Calculated properties

SiGe (P-6m2, No. 187), (10-10) plane strained biaxially by +1.6% by CHGNet 0.3.0 (machine-learned potential) -> ΔE vs. the undeformed cell 2.667 meV per atom, ⟨σ$_{∥}$⟩ (tension positive) 1.198 GPa
LiGa$_{2}$Ge (Fm-3m, No. 225) by GGA-PBEsol (remark: doubtful: the cell is unstable against strain in DFT) -> C11 26.34 GPa, C12 61.95 GPa, C44 8.63 GPa
ZrTa$_{2}$ReOs$_{2}$ (P4/mmm, No. 123), compare: mixture by RPBE against the same mixture -> energy above the competing-phase mixture (RPBE) 25 meV per atom
Ba$_{2}$CdSe$_{3}$ (Pnma, No. 62) by HSE -> calculated bandgap 2.58 eV
ArThSn$_{2}$O$_{4}$ (P4/mmm, No. 123) by r2SCAN+rVV10 -> density 5.73 g/cm³, cohesion energy 5.32 eV/atom
RbInAl$_{2}$ (C2, No. 5) by r²SCAN -> mean atomic volume 29.1 Å³ per atom
ScAlN$_{2}$ (R3m, No. 160) by LDA (remark: doubtful: the k-points may have missed a band edge, or a crossing of bands) -> CBM effective mass 1.49 mₑ
Th$_{2}$Ru$_{6}$C$_{5}$ (P4/mbm, No. 127) by r²SCAN -> density 10.84 g/cm³, decomposition energy ΔE$_{d}$ (compound minus competing phases) -26 meV per atom, cohesion energy 7.01 eV/atom, electronic density of states at the Fermi level N(E$_{F}$) 0.51 per eV per atom
MoClF$_{2}$ (Cc, No. 9) by r2SCAN+U -> density 4.15 g/cm³, decomposition energy ΔE$_{d}$ (compound minus competing phases) 67 meV per atom
Be (beryllium) (P6$_{3}$/mmc, No. 194), under uniaxial strain of +2.4% in the [0001] direction by MACE-MPA-0 (machine-learned potential) -> ΔE vs. the undeformed cell 3.948 meV per atom, uniaxial normal stress (compression negative) 6.489 GPa
CO2 (P3121), B substituting for C, 1 in 9 by SevenNet-l3i5 (machine-learned potential) -> ΔE$_{sub}$ -4.09 eV
HgAs$_{2}$ (I4$_{1}$22, No. 98) by r2SCAN+rVV10 -> density 7.66 g/cm³, cohesion energy 2.25 eV/atom, electronic density of states at the Fermi level N(E$_{F}$) 0.11 per eV per atom
FeCo$_{3}$NiAl$_{3}$ (R-3m, No. 166), double counting: fixed, kelvin: 600 by PBEsol+DMFT at 600 K with a fixed double counting -> DMFT magnetic-ion character of the band-edge states (lesser of the two edge values, 0 if there is no gap or a broad band defines it) 0.0 %
Hg$_{3}$AsSe$_{4}$Br (P6$_{3}$mc, No. 186) by r2SCAN+rVV10 -> density 7.22 g/cm³, decomposition energy ΔE$_{d}$ (compound minus competing phases) -6 meV per atom, cohesion energy 2.25 eV/atom
AlBN2 (R3m), -2% biaxial strain in the (11-20) plane by GGA-PBE -> calculated minimum direct energy gap 3.903 eV
BaPtCd2 (Cmcm) by GGA-PBEsol -> logarithmic average phonon frequency ω$_{log}$ 8.4 meV, clean-limit London penetration depth 59 nm, ξ$_{0}$ (clean limit) 3115 nm, product λ⟨ω²⟩ of EPC constant and mean square phonon frequency 39 meV²
Ba$_{3}$Er$_{4}$O$_{9}$ (R3, No. 146) by r²SCAN -> density 7.69 g/cm³, decomposition energy ΔE$_{d}$ (compound minus competing phases) -2 meV per atom
NiAs-type scandium monotelluride by GGA-PBEsol (remark: without LO-TO splitting) -> maximum zone-center phonon frequency (no LO-TO splitting) 228 1/cm
Pd (palladium) (Fm-3m, No. 225) by GGA-PBEsol -> lattice constant a 3.876 Å, density 12.14 g/cm³, mean NN distance 2.741 Å; vs observed: a = 3.891 Å, density 12.02 g/cm³ (wrought metal)
YScS3 (Cmcm) by GGA-PBEsol -> net magnetic moment μ 0.00 μB per atom
Sm$_{2}$CrN$_{3}$ (Immm, No. 71) by GGA-PBE (remark: 4f moments left out) -> net magnetic moment μ 0.00 μB per atom
FeAsO$_{4}$ (ferric arsenate) (C222$_{1}$, No. 20) by r2SCAN+U -> density 3.35 g/cm³, decomposition energy ΔE$_{d}$ (compound minus competing phases) 40 meV per atom; vs observed: FeAsO4 (monoclinic, P21/c): density 4.32 g/cm³ (single crystal, specific gravity)
PbZn$_{2}$S$_{2}$Se (I-4m2, No. 119), lattice fixed to that of CdZn$_{2}$S$_{2}$Se by HSE06@PBE -> calculated minimum direct energy gap 1.807 eV
ZrTa$_{7}$C$_{8}$ (I4/mmm, No. 139) by MACE-MPA-0 (machine-learned potential) -> lowest optical-branch frequency at the BZ center (negative for an imaginary mode) 105.6 1/cm
Sc$_{2}$Ti$_{2}$Ru$_{7}$As$_{6}$ (Fmmm, No. 69) by r²SCAN -> ΔE$_{f}$ -0.72 eV/atom
CsCl-type CsBr (Pm-3m) by GW (G0W0 from PBE) -> calculated minimum direct energy gap 6.694 eV; vs observed: band gap 7.3 eV (CsCl type, mostly low-temperature values)
LaMg$_{2}$Si$_{2}$ (P4/mmm, No. 123) by r²SCAN -> minimum over directions of the r2SCAN phonon-limited resistivity ρ at 300 K 17.42 μΩ cm, ρ$_{max}$/ρ$_{min}$ over crystal directions in r2SCAN 2.05, phonon contribution to the resistivity at 77 K (Ziman formula, r2SCAN meta-GGA) 2.69 μΩ cm, temperature coefficient of the phonon-limited resistivity at 300 K in r2SCAN 0.38 % per K, r2SCAN Drude scattering time τ at 300 K 15.6 fs, Drude plasma frequency calculated with r2SCAN 3.86 eV
3R-calcium disilicide, +2.4% strain along the [1-100] axis, no transverse cell relaxation by GGA-PBEsol -> λ 0.166, electron MFP at 300 K 13.64 nm
BP, doped with 10^20.35 cm⁻³ Be, grown at 1100 °C with anion share 0.5 by VASP (PBEsol with hybrid band edges) -> log10 of the p-type carrier density in 1/cm³ 20.00, acceptor level above the valence band maximum 0.0792 eV, base-10 logarithm of the equilibrium solubility in cm⁻³ 18.90, solute supersaturation Δμ 0.663 eV
HfZrS$_{4}$ (Pmmn, No. 59) by GGA-PBE -> mean atomic volume 20.5 Å³ per atom
cochromite (cobalt chromite) by PBEsol+DMFT at 600 K -> DMFT magnetic-ion character of the band-edge states (lesser of the two edge values, 0 if there is no gap or a broad band defines it) 38 %, DMFT average long-lived local moment per Co atom 2.9 Bohr magnetons
PbLa$_{2}$S$_{4}$ (Cc, No. 9) by r²SCAN -> r2SCAN electronic dielectric constant 8.59